Computed values

Os₄AlSi₃ (#229) by r2SCAN, harmonic -> lowest zone-center optical phonon frequency from r2SCAN (imaginary modes shown as negative) -97 cm-1, highest q = 0 phonon frequency from the analytic part of the r2SCAN dynamical matrix 371 cm-1, r2SCAN frequency of the softest cell-doubling mode (imaginary shown as negative) 61 cm-1, largest-magnitude imaginary frequency in the r2SCAN phonon spectrum (shown as negative, 0 if none) -97 cm-1, ω_max (r2SCAN) 449 cm-1
Ta₂N₃ (#115) by r2SCAN, harmonic -> lowest zone-center optical phonon frequency from r2SCAN (imaginary modes shown as negative) 132 cm-1, highest q = 0 phonon frequency from the analytic part of the r2SCAN dynamical matrix 789 cm-1, r2SCAN frequency of the softest cell-doubling mode (imaginary shown as negative) 82 cm-1, largest-magnitude imaginary frequency in the r2SCAN phonon spectrum (shown as negative, 0 if none) 0 cm-1, ω_max (r2SCAN) 819 cm-1, avg. phonon freq. (DFT, r2SCAN) 417 cm-1
iodine dioxide (#14) by r2SCAN+rVV10, harmonic -> lowest zone-center optical phonon frequency from r2SCAN (imaginary modes shown as negative) 46 cm-1, highest q = 0 phonon frequency from the analytic part of the r2SCAN dynamical matrix 831 cm-1, r2SCAN frequency of the softest cell-doubling mode (imaginary shown as negative) 27 cm-1, largest-magnitude imaginary frequency in the r2SCAN phonon spectrum (shown as negative, 0 if none) 0 cm-1, ω_max (r2SCAN) 831 cm-1, avg. phonon freq. (DFT, r2SCAN) 319 cm-1; vs observed: highest zone-centre phonon 830 cm⁻¹ (Raman spectroscopy)